Simulation summary

At the DFT-r2SCAN level, tetragonal LaAg₈Sn₄ [I4/mcm, #140] shows a bulk elastic modulus of 81 GPa.

According to PET-MAD-S 1.6 (machine-learned potential), orthorhombic AuCu₂Al [Pmmm, #47] has a bulk elastic modulus of 126 GPa.

At the DFT-r2SCAN level, monoclinic YScFe₂Ge₂C [Cm, #8] shows a bulk elastic modulus of 114 GPa.

According to r²SCAN+rVV10, cubic MgSc₃Rh₄Te₄ [P4̄3m, #215] has a bulk elastic modulus of 119 GPa.

According to PBEsol, Reuss's bound, as under hydrostatic pressure, orthorhombic BaZnF₄ [Cmc2₁, #36] has a bulk elastic modulus of 57 GPa.

According to r²SCAN+U, K14Fe4O13 [P21/c] has a bulk elastic modulus of 46 GPa.

According to rVV10, trigonal Zr₂TiS₂Se₄ [P3m1, #156] has a bulk elastic modulus of 36 GPa.

According to DFT-PBEsol, tetragonal CdAl₂O₄ [P4̄2m, #111] has a bulk elastic modulus of 108 GPa.

At the MACE-MPA-0 (machine-learned potential) level, orthorhombic NiAu₂Cu [Pmmm, #47] shows a bulk elastic modulus of 143 GPa.

At the vdW-DF2 level, orthorhombic CsPbBr₃ (remark: it relaxed far from the starting structure) shows a bulk elastic modulus of 17 GPa. Experimentally, it has a bulk modulus of 17.5 GPa (orthorhombic perovskite, 300 K, high-pressure synchrotron powder XRD).

At the DFT-r2SCAN level, orthorhombic HfZrSn₄ [Amm2, #38] shows a bulk elastic modulus of 91 GPa.

According to r²SCAN+rVV10, orthorhombic Na₃Mg₄Sn₄ [Immm, #71] has a bulk elastic modulus of 34 GPa.